Values from experiment

SbF3 (Ama2, at 298 K, by nuclear quadrupole resonance, for Sb) | experimental | field gradient asymmetry 0.052